Computed values

crystal & space group & system & expt. & functional & result \\
\hline
AlBN$_2$ & P3m1 & - & - & DFT-PBEsol & stiffness matrix element C33 641.7 GPa; stiffness matrix element C44 118.7 GPa; Hill-averaged Poisson ratio 0.264; Vickers hardness (empirical model) 21.36 GPa; isotropic aggregate V$_P$ 11.52 km s⁻¹; transverse wave speed c$_T$ in a polycrystalline solid 6.524 km s⁻¹ \\
AlY$_2$ & Pnma & - & - & r²SCAN, for the best-conducting or the mean polarisation & lowest plasmon resonance energy (max-conductivity or avg. polarization) 12.88 eV \\
TiZrHfN$_3$ & I4mm & - & - & DFT-PBEsol & lowest zone-centre optic mode frequency (negative when imaginary) 145.4 cm⁻¹; 300 K lattice-scattering resistivity in the basal plane 20.09 micro-ohm cm; phonon resistivity ρ$_{ph}$ parallel to c at T = 300 K 41.04 micro-ohm cm; λ 0.845; mean free path l$_e$ of conduction electrons at 300 K 3.820 nm \\
rock-salt CaS & Fm-3m & +2% uniaxial strain along [001], other dimensions held & - & r²SCAN+rVV10 & hole eff. mass (directional harmonic avg.) 0.522 mₑ; energy relative to the unstrained structure 3.918 meV atom⁻¹; uniaxial stress σ (positive in tension) 2.544 GPa \\
CrBaSe$_2$ & Cmcm & - & - & DFT-PBE & site magnetic moment (max.) 3.09 Bohr magnetons; J$_s$ 0.00 T; energy gain of the FM state over the most stable alternative spin configuration -278 meV per magnetic atom \\
NiK$_3$O$_3$ & C2/m & double counting: following, kelvin: 600 & - & PBEsol+DMFT at 600 K, paramagnetic & DMFT band gap in the paramagnetic phase 2.6 eV; maximum single-axis long-lived local moment of the paramagnetic phase from DMFT 2.6 Bohr magnetons; maximum root-mean-square z component of the instantaneous local moment in DMFT 2.65 Bohr magnetons \\
SnTi$_5$S$_4$ & P$\bar{6}$m2 & - & - & DFT-PBE & bulk modulus B 128 GPa \\
CdPb$_3$Se$_4$ & R$\bar{3}$m & - & - & DFT-PBEsol & cell volume per atom 26.8 Å^3/atom \\
hexagonal diamond Si & P63/mmc & +3% biaxial strain in the (10-10) plane & unstrained Si (Fd-3m): volume = 20.02 Å³/atom (300 K, diffraction) & DFT-PBE & cell volume per atom 21.5 Å^3/atom \\
VZrB$_2$ & P4/mmm & - & - & DFT (r2SCAN) & lowest zone-centre optic mode frequency (negative when imaginary) 207.8 cm⁻¹; 300 K lattice-scattering resistivity in the basal plane 10.92 micro-ohm cm; phonon resistivity ρ$_{ph}$ parallel to c at T = 300 K 11.15 micro-ohm cm; λ 0.391; mean free path l$_e$ of conduction electrons at 300 K 9.061 nm \\
Nb$_3$YO$_6$ & P$\bar{6}$2m & - & - & DFT-PBE & net magnetization 0.00 μ_B/atom \\
alpha-AlLiO$_2$ & R$\bar{3}$m & - & - & DFT (LDA) & computed direct band gap 6.527 eV \\
AlSbO$_3$ & C2/m & - & - & DFT-PBE & cell volume per atom 17.2 Å^3/atom \\
cristobalite-like GeSe$_2$ & I$\bar{4}$2d & - & - & r²SCAN+rVV10 with independent particles and r²SCAN+rVV10's gap & independent-particle electronic dielectric constant 7.83; spread of the absorption onset energy E$_{onset}$ between polarisations 0.22 eV \\
WMgBa$_2$Se$_6$ & Fm$\bar{3}$m & - & - & DFT (r2SCAN) & cell volume per atom 26.7 Å^3/atom \\
Li6Ir2Sn & P6/mmm & - & - & DFT (r2SCAN) & D$_{calc}$ 7.00 g/cm3; atomisation energy per atom 3.26 eV atom⁻¹; DOS at the Fermi level 0.29 per eV per atom \\